Simulation summary

At the HSE06 level, Lu2Zr3O9 [P1] shows a calculated direct band gap of 5.79 eV. At the HSE06 level, UON [R-3m, No. 166] shows a calculated direct band gap of 1.85 eV. Experiment gives Sb2O3 (Pccn) an optical gap of 3.32 eV (taking the transition as direct, at an unstated temperature, by diffuse reflectance, on a powder). According to HSE06, Sb2O3 [Ama2, No. 40] has a calculated direct band gap of 4.28 eV. According to HSE06, KAuBr2 [I4/mcm, No. 140] has a calculated direct band gap of 4.05 eV. In the lab, Sr2CrO4 (I4/mmm) shows a band gap of 0.3 eV (film, in-plane optical conductivity). According to r2SCAN+U, α-Sr2CrO4 [I4/mmm] has a calculated direct band gap of 0.67 eV. At the HSE06 level, RbAg2AsO4 [I-42m, No. 121] shows a calculated direct band gap of 2.86 eV, a crystallographic density Dx of 5.58 g cm⁻³ and an E_compound − E_competing phases of -23 meV/atom. According to HSE06, HfAsNBr2 [P21/m, No. 11] has a calculated direct band gap of 2.20 eV. According to r2SCAN+rVV10, BiRhSe2S [Pnma, No. 62] has a calculated direct band gap of 1.17 eV. At the r2SCAN+U level, Cs2CoFe2O6 [I-42d, No. 122] shows a calculated direct band gap of 1.87 eV. According to HSE06, RhNbI7 [C2/m, No. 12] has a calculated direct band gap of 1.11 eV. According to HSE06, CuPN2 [I-42d, No. 122] has a calculated direct band gap of 3.64 eV. At the HSE06 level, MgSb2Te4 [R-3m, No. 166] shows a calculated direct band gap of 0.95 eV.